- MnVS3 in P21/m, No. 11: r²SCAN density ρ 3.82 g/cm^3, E_compound − E_competing phases 40 meV/atom, cohesive energy Ec 4.39 eV per atom, Fermi-level density of states 0.34 per eV per atom
- CaYZn2 in P4/mmm, No. 123: r²SCAN interband part of Im ε(ω) at a photon energy of 3 eV 13, interband part of Im ε(ω) at a photon energy of 5 eV 4.3
- CaMg14CoO16 in P4/mmm, No. 123: r²SCAN+U rms vibrational amplitude of calcium in the c direction at 298 K 0.051 Å, square root of the mean-square displacement (MSD) of Ca along an axis normal to c at 298 K 0.058 Å, rms vibrational amplitude of magnesium in the c direction at 298 K 0.067 Å, square root of the mean-square displacement (MSD) of Mg along an axis normal to c at 298 K 0.065 Å, rms vibrational amplitude of cobalt in the c direction at 298 K 0.062 Å, square root of the mean-square displacement (MSD) of Co along an axis normal to c at 298 K 0.061 Å
- HfS2/GaS heterobilayer: r²SCAN+rVV10 binding energy between the layers 13.36 meV Å⁻², separation between the two sheets 3.359 Å, interface dipole potential step 0.069 eV
- La2W2O9 in P-1, No. 2, substitutional F impurity at the O site (FO), Wyckoff position 2i (0.23, 0.82, 0.09): r²SCAN with HSE06 band edges (remark: further charges may be stable) no. of unpaired e⁻ (charge +1) 0.00, no. of unpaired e⁻ (charge 0) 1
- Fe2AlB2 MAB phase: GGA-PBEsol Drude plasma energy ħω_p in the majority-spin channel 3.5 eV, majority-spin DOS at EF 0.23 per eV per atom, electron-phonon coupling strength in the majority-spin channel 0.43, electron–phonon transport coupling constant λtr for majority-spin carriers 0.46, spin-resolved plasma frequency (minority channel) 1.7 eV, minority-spin DOS at EF 0.32 per eV per atom
- In2Al2P3As in R3m, -1.5% biaxial strain in the (0001) plane: GGA-PBEsol mean atomic volume 22.9 A^3/atom
- HgIn2Te2 in P21/m, No. 11: the RPA on formation and cohesion (on r²SCAN's orbitals) (remark: from fcc In) formation energy E_f at the RPA level -0.22 eV per atom
- La3Ir2Zn4 in C2/m, No. 12: r²SCAN absorption cross section per unit volume of a small sphere in water from 400 to 700 nm 18 μm²/μm³, absorption cross section per unit volume of a small sphere in water from 700 to 1350 nm 5.6 μm²/μm³
- Cs12NbIn6As9 in P-1, No. 2: r²SCAN+rVV10 energy above hull (E_hull) 0.0 meV/atom, cohesive energy Ec 2.77 eV per atom, density ρ 4.98 g/cm^3; vs observed: density = 4.952 g/cm³ (triclinic, calculated from X-ray cell)
- ordered Sr0.5Ca0.5YSe2 in P2/m, No. 10: r²SCAN+rVV10 Ca NQCC (absolute value) 0.254 MHz, maximum calcium nuclear quadrupole resonance (NQR) frequency 0.051 MHz
- BN in Fmm2, No. 42, applied [100]–[010] shear of +4.5%: vdW-DF3-opt2 total energy per atom referenced to zero strain 0.674 meV/atom, tangential stress 0.538 GPa
- In2S in R-3m, No. 166: HISS computed band-gap energy 0.00 eV
- Ag3AlGa2O6 in C2/m, No. 12: GGA-PBEsol electron effective mass m* 0.22 m0
- ZrNi5Sb in P4/mmm, No. 123: r²SCAN (remark: metallic, and in good metals electrons carry most of the heat) Pugh ratio (K/G) 3.47, longitudinal wave velocity 5.05 km/s, S-wave velocity VS 2.31 km/s, average elastic wave velocity vm 2.60 km/s, θD 320 K, lower limit of lattice thermal conductivity 0.92 W m-1 K-1
- Rb2CaCu3F12 in C2/m: r²SCAN μ_0M_s 0.067 T, spin polarisation P(EF) 53 %
- Mg8RhPd2 in C2/m, No. 12: r²SCAN worst-axis resistivity scaling figure of merit ρ0 × λ 16.7 ×10⁻¹⁶ Ω m²
- Mn7Fe in Fm-3m, (311) surface: r²SCAN E_surf 2.04 J m-2
- PbS in Cmcm, No. 63: r²SCAN+rVV10 mean atomic volume 25.9 A^3/atom; vs observed: PbS (Fm-3m): volume = 26.15 Å³/atom (diffraction)
- BaSrIn2Sn2 in P63/mmc: r²SCAN PDOS(EF) of barium 5d orbitals per eV per atom of Ba 0.33, PDOS(EF) of strontium 4d orbitals per eV per atom of Sr 0.31, PDOS(EF) of indium 5s orbitals per eV per atom of In 0.065, PDOS(EF) of indium 5p orbitals per eV per atom of In 0.22, PDOS(EF) of tin 5s orbitals per eV per atom of Sn 0.014, PDOS(EF) of tin 5p orbitals per eV per atom of Sn 0.20
- PtP2S6 in C2, (001) surface, ending in 3 S over P: r²SCAN+rVV10 computed Eg,surf 1.26 eV
- Li2BaBr4 in I-42d, No. 122: r²SCAN+rVV10 electron effective mass m* 0.39 m0
- Cu2CdSnS2Se2 in C2, No. 5, +1.5% isotropic strain within the (001) plane: r²SCAN distance from sulfur to the furthest atom in its first coordination sphere 2.568 Å, perpendicular strain ε⊥ along the (001) normal -1.670 %
- NiRhSe6 in P-1, No. 2: r²SCAN net spin moment 0.00 μB/atom
- AgZn2GaSe4 in Pm, No. 6, holes: r²SCAN with spin–orbit coupling (remark: The undoped crystal's own electrons and holes change the coefficient by 10 μV/K or more up to 10¹⁹ per cm³ at 300 K, up to 10²⁰ at 600 K and up to 10²⁰ at 900 K, and the second set's often at heavier doping and lower temperature too. Those values, of which some even have their sign reversed, hang on the gap, and on giving electrons and holes the same relaxation time. r2SCAN usually makes a gap too narrow. HSE06 gives these bands a gap of 0.53 eV) Seebeck coefficient at 900 K and a carrier concentration of 1e+18 cm⁻³ -61 uV/K, Seebeck coefficient at 900 K and a carrier concentration of 1e+19 cm⁻³ -34 uV/K, Seebeck coefficient at 900 K and a carrier concentration of 1e+20 cm⁻³ 152 uV/K, Seebeck coefficient at 900 K and a carrier concentration of 1e+21 cm⁻³ 97 uV/K
- Tl2RhF6 in Fm-3m, No. 225, [110] axis strained uniaxially by -2%: HSE net spin moment 0.11 μB/atom
- C6H6BrNO2 in P21/c, No. 14: r²SCAN+rVV10 b-axis electron effective mass 7.1 m0, electron effective mass me* at 11° from a 8.5 m0, electron mass 11° off the ab-plane normal 19 m0
- ordered Rb2Te0.5Se0.5 in P4/mmm, No. 123: PET-OMAD-S (machine-learned potential) mean atomic volume 45.8 A^3/atom
- NaHg2GaS4 in C2, No. 5: HSE12s computed band-gap energy 1.99 eV
- La2O2(O2) in C2/m: r²SCAN energy above hull (E_hull) 37 meV/atom, cohesive energy Ec 6.31 eV per atom, density ρ 6.23 g/cm^3
- YZr2Zn2 in Cmcm, No. 63: r²SCAN reflectance at a wavelength of 450 nm 54 %, reflectance at a wavelength of 550 nm 55 %, reflectance at a wavelength of 633 nm 54 %, reflectance at a wavelength of 650 nm 54 %
- AgAl2OCl5 in Pbca: r²SCAN splitting of the top two valence bands 0.00 eV